formula; space group; experimental value; theory; volume [Å³ per atom]
Rb2BaO2; P-3m1; -; r²SCAN+rVV10; 24.2
hexagonal close-packed Li; -; volume 21.34 Å³/atom (78 K, diffraction); revPBE+D3(BJ); 17.2
O3-RhNaO2; -; volume 10.75 Å³/atom (diffraction); r2SCAN; 10.8
LiAlSnTe4; I-4; -; r²SCAN+rVV10; 33.0